Calculated properties

rutile stannic oxide (space group #136), substitutional Mg impurity at the Sn site by HSE06 → (−/2−) CTL above the VBM 1.27 eV, (−/2−) CTL below the CBM 1.57 eV
rhombohedral LiGeF3 (space group #148) by r²SCAN+rVV10 → zz component of the Li electric-field-gradient tensor in its principal axis system -0.049 ×10²¹ V/m², ηQ(Li) 0.00, Li quadrupolar coupling constant CQ (absolute value) 0.047 MHz, highest NQR transition frequency for Li 0.024 MHz, zz component of the Ge electric-field-gradient tensor in its principal axis system -18.0 ×10²¹ V/m², ηQ(Ge) 0.00
a-GeTeSe (atomic ratio Ge:Te:Se = 14:78:8) by r²SCAN+rVV10 (remark: a learned potential made the glass; this method failed its lab check; its conductivities tend to be low) → thermal conductivity at 600 K from Allen-Feldman theory 0.129 W m⁻¹ K⁻¹
triclinic C22H12Se4 (space group #2) by DD-RSH-CAM+SOC → theoretical band gap 2.90 eV
trigonal Cs2NaIrH6 (space group #164) by r²SCAN shifted to the HSE06 gap → direct-transition absorption onset at α = 1 × 10⁴ cm⁻¹ 4.42 eV, theoretical onset–gap separation (E_onset − E_gap) 0.54 eV, direct-transition absorption onset at α = 10 × 10⁴ cm⁻¹ 5.27 eV, direct absorption coefficient at 589 nm 0.00 per μm, ideal PCE at 0.5 μm absorber thickness (direct transitions only) 0.0 %
B2 tin monotelluride, P = 8 GPa by PET-OMAD-S (machine-learned potential) → average volume per atom 24.3 Å^3/atom; vs measured: SnTe (Fm-3m) at ambient pressure: volume 31.11 Å³/atom (diffraction)
tetragonal Mg30ZnCoO32 (space group #123) by r²SCAN+U → effective density of states in the valence band at 300 K 1e+20 cm⁻³, energy offset ΔE to the next same-spin valence band 0.27 eV, energy separation between the spin-up and spin-down valence-band maxima 0.27 eV
tetradymite-type Sb2Te2S (space group #166), temperature: 600, bands: hse06, carriers: holes, doping: 19 by phonons at Γ and the response to a field (r²SCAN) → zero-frequency dielectric constant ε(0) given to AMSET 105.9, effective polar optical phonon energy 23 meV